## strontium monoselenide [P63/mmc]
HSE06 results
computed minimum vertical gap between the valence and conduction bands: 3.44 eV
computed SOC-corrected band gap: 3.14 eV
computed minimum direct band gap with spin-orbit coupling: 3.29 eV
experiment: SrSe (Fm-3m): band gap = 3.81 eV (single crystal, optical spectra); SrSe (NaCl structure, Fm-3m): smallest direct gap = 4.47 eV (2 K, at X)

## cubic Ba3SnO(110) on top of orthorhombic Ca3GeO(121)
r²SCAN+rVV10 results
remark: this method failed a lab check: work of separation
ideal work of separation: 0.821 J/m2

## In6BiSbTe4 [C2/m]
HSE06 results
E_f: -0.24 eV atom⁻¹

## Sc1.875Al0.125O3 [Ia-3], random-alloy phase
r2SCAN results
remark: The cell didn't keep the structure that is given, since the atoms of one kind of site moved 0.12 Å together, so its values are those of a distorted form
alloy formation energy relative to the end members: 15.7 meV/atom
solid-solution interaction parameter W: 0.670 eV per shared site
ρ: 3.85 g/cm³
volume expansion relative to Vegard's rule: 0.1 %

## InSn2Se3 [Immm]
r²SCAN+rVV10 results
rigidity modulus: 24.4 GPa
tensile modulus: 64.1 GPa
negative ratio of transverse to axial strain: 0.31
ρ: 6.23 g/cm³
inverse volume compressibility: 56.7 GPa
universal elastic anisotropy index: 2.5

## SrNi5Si3 [Cmcm]
r2SCAN results
DOS at the Fermi level: 0.44 per eV per atom

## CuScSe2 [P3m1]
r2SCAN results
computed energy gap: 0.87 eV

## FeRhCu2 [I-4m2], (100)-oriented surface, t_film = 3.7 Å
PBEsol+DMFT results
computed energy gap: 0.00 eV

## C16H20CuN14 [P-1]
r²SCAN+rVV10 results
elastic stiffness constant C11: 31.6 GPa
elastic stiffness constant C12: 14.1 GPa
elastic stiffness constant C13: 9.9 GPa
elastic stiffness constant C22: 26.0 GPa
elastic stiffness constant C23: 11.1 GPa
elastic stiffness constant C33: 67.0 GPa

## orthorhombic chromium diiodide
r²SCAN+D3(BJ) results
Voigt–Reuss–Hill shear modulus: 10.06 GPa
VRH Young's modulus: 25.16 GPa
maximum spin magnetic moment on a single atom: 3.845 μ_B
Poisson's ratio (Hill): 0.251
experiment: ordered moment = 2.95 μB (for Cr, 8 K, time-of-flight neutron powder diffraction)

## Sr3ZnPdO6 [R-3c], at 300 K
r2SCAN results
50% quantile of the κ_L-weighted phonon frequency distribution for a 100 nm grain size: 73 cm⁻¹
90% quantile of the κ_L-weighted phonon frequency distribution for a 100 nm grain size: 263 cm⁻¹

## InTa6Cl18 [R-3]
r2SCAN results
Ta quadrupolar coupling magnitude: 993 MHz
highest NQR transition frequency for Ta: 213 MHz

## Y2Pd4AlSi3 [P-4m2]
r2SCAN results
hyperbolic spectral bandwidth Δ(ħω): 0.00 eV
⟨ε_2^inter⟩ (800–2500 nm): 30

## ordered YOBr0.5I0.5 [P4mm]
GW (G0W0@HSE06) results
computed maximum gap around the Fermi energy: 5.434 eV
computed energy gap between occupied and unoccupied states: 5.434 eV

## MnCoPt6 [P4/mmm], gallium incorporated on the cobalt sublattice, 1 out of 4
r²SCAN+rVV10 results
remark: not the ground state; doubtful
total magnetic moment per cell: 28.83 μ_B

## Y2ScAlO6 [C2/m]
PBEsol results
E_f: -3.47 eV atom⁻¹